DFT results

Crystal	Symmetry	Case	Functional	Remark	Result	observed
orthorhombic YPdIn₄	Cmcm, orthorhombic	-	r²SCAN	-	Y 4d projected DOS at the Fermi level (states/eV per Y atom) 0.48; Pd 4d projected DOS at the Fermi level (states/eV per Pd atom) 0.11; In 5s projected DOS at the Fermi level (states/eV per In atom) 0.048; In 5p projected DOS at the Fermi level (states/eV per In atom) 0.18	-
cubic Ce(BH₄)₃	Fm3̄c, cubic	-	HSE06	-	calculated Eg (direct) 4.26 eV	-
HfOsTe	F-43m	-	r2SCAN+rVV10	-	K0 172 GPa	-
rhombohedral AgBiIn₄S₈	R3m, rhombohedral	-	r²SCAN	without LO-TO splitting	highest Γ-point phonon frequency 342 1/cm	-
orthorhombic Pb₂Sb₂S₅	Pnma, orthorhombic	-	r2SCAN+rVV10	-	electron density-of-states effective mass 0.99 m_0; effective density of states in the conduction band at room temperature 2.5e+19 cm^-3; spacing of the two lowest CBs 0.00 eV; effective hole mass 0.82 m_0; DOS effective mass m*_DOS (holes) 1.3 m_0; NV (300 K) 3.5e+19 cm^-3	-
monoclinic potassium chromium trifluoride	-	-	r2SCAN+U	-	rms vibrational amplitude of potassium along a single axis at T = 298 K 0.144 Å; rms vibrational amplitude of chromium along a single axis at T = 298 K 0.095 Å; rms vibrational amplitude of fluorine along a single axis at T = 298 K 0.155 Å	-
rhombohedral Ti₂ZnN	R3̄m, rhombohedral	-	r²SCAN	metallic, and in good metals electrons carry most of the heat	electronic part of the thermal conductivity at room temperature derived from the electrical resistivity via the W–F law 22 W m-1 K-1; K/μ 1.70; vl 6.92 km/s; transverse acoustic velocity 3.97 km/s; vm 4.41 km/s; Debye temperature TD 559 K; κph,min 1.5 W m-1 K-1	-
tetragonal Pd₄Ag₃Al	I4/mmm, tetragonal	-	r²SCAN	-	Pd 4d projected DOS at the Fermi level (states/eV per Pd atom) 0.17; Ag 4d projected DOS at the Fermi level (states/eV per Ag atom) 0.063; Al 3p projected DOS at the Fermi level (states/eV per Al atom) 0.35	-
Ag3SbO4	P-43n	-	PBEsol	-	unit cell dimension a 6.204 Å; crystal density 7.083 g/cc; mean NN distance 2.072 Å; average nearest-neighbor distance around Ag (CN = 4) 2.323 Å	-
(111̄)-oriented triclinic CoPO₃F·3H₂O surface	P1̄, triclinic	terminated by 2 H over a half-occupied layer of O, a half-occupied layer of O and PO₂FH₂	r2SCAN+U+rVV10	-	site-projected magnetic moment of the outermost Co atoms 2.59 Bohr magnetons	-
orthorhombic V₄Co₂Si₅	Ibam, orthorhombic	-	r²SCAN	-	cell volume per atom 12.1 A^3/atom	-
tetragonal V₅Rh₄Pd	P4/mmm, tetragonal	-	r2SCAN + SOC	-	magnetocrystalline anisotropy constant 0.099 MJ/m³; anisotropy energy E_ani 0.042 meV per magnetic atom	-
tetragonal Pd₁₂SnSb₃	P4/mmm, tetragonal	-	r²SCAN	-	average QTAIM atomic volume of Pd 16.0 Å^3; average QTAIM atomic volume of Sn 15.7 Å^3; average QTAIM atomic volume of Sb 17.3 Å^3	-
cubic CrRu₃	Pm3̄m, cubic	+1.6% [001] uniaxial strain	LDA	-	DOS near EF (about ±0.2 eV) 1.087 states/eV per atom; ⟨vF⟩ 4.309 10⁵ m/s	-
orthorhombic CaFe₂Si₃	Cmcm, orthorhombic	-	r²SCAN	-	zz component of the Ca electric-field-gradient tensor in its principal axis system -1.59 ×10²¹ V/m²; asymmetry parameter of the electric field gradient at Ca 0.34; magnitude of CQ(Ca) 1.57 MHz; highest pure quadrupole resonance frequency of calcium 0.332 MHz; zz component of the Fe electric-field-gradient tensor in its principal axis system 1.73 ×10²¹ V/m²; asymmetry parameter of the electric field gradient at Fe 0.67	-
hexagonal Sr₃(BO₃)P	P6₃/mmc, hexagonal	boron vacancy defect (Vac_B)	r2SCAN with HSE06 band edges	further charges may be stable	spectral width of the emission at room temperature (h⁺ capture, initial q = -3) 0.49 eV	-
P63/mmc BN(0001) on R3m GeTe(11-20)	-	-	r2SCAN+rVV10	-	W_sep 0.290 J m⁻²; closest atomic contact across the interface 3.57 Å; potential step due to the interface dipole -0.250 eV	-
MgOs3B4	Cmcm	-	r²SCAN	-	mean Bader effective charge QB of Mg 1.67 e; mean Bader effective charge QB of Os -0.36 e; mean Bader effective charge QB of B -0.15 e	-
triclinic C₁₆H₁₃Br₄N	P1̄, triclinic	-	r2SCAN+rVV10	-	hole effective mass at 14° from the a axis 4.6 m_0; hole effective mass along a direction 19° from [011̄] 9.0 m_0; hole effective mass along a direction 9° from [11̄1̄] 38 m_0	-
orthorhombic ZnCdSSe	Pmc2₁, orthorhombic	-	RS-DDH	-	calculated bandgap 2.41 eV	Cd0.5Zn0.5S0.5Se0.5 (wurtzite, P63mc): band gap 2.45 eV (film, 300 K, optical transmission)
triclinic antimony trisulfide	P1̄, triclinic	-	r2SCAN+rVV10	-	ω_max 352 1/cm; highest long-wavelength LO phonon frequency ωLO 351 1/cm; arithmetic mean of the phonon frequencies 179 1/cm; Debye temperature from the first moment of the phonon density of states 343 K; largest gap in the vibrational density of states (VDOS) 110 1/cm; ZPVE 33.2 meV per atom	Sb2S3 (phase not stated): Debye temperature 310 K (80 K)
monoclinic KCuRuF₆	C2, monoclinic	-	r²SCAN	-	hole effective mass at 2° from the a axis 47 m_0	-
monoclinic ordered Sn₀.₅Si₀.₅O₂	Cc, monoclinic	-	PBEsol	doubtful	harmonic mean of the directional hole effective masses 3.799 m_0	-
ZrTa2Rh9	P-3m1	+2% uniaxial strain along [11-20], other dimensions held	r²SCAN	-	minimum optical phonon frequency ω_min at the Γ point (imaginary modes negative) 89.07 1/cm	-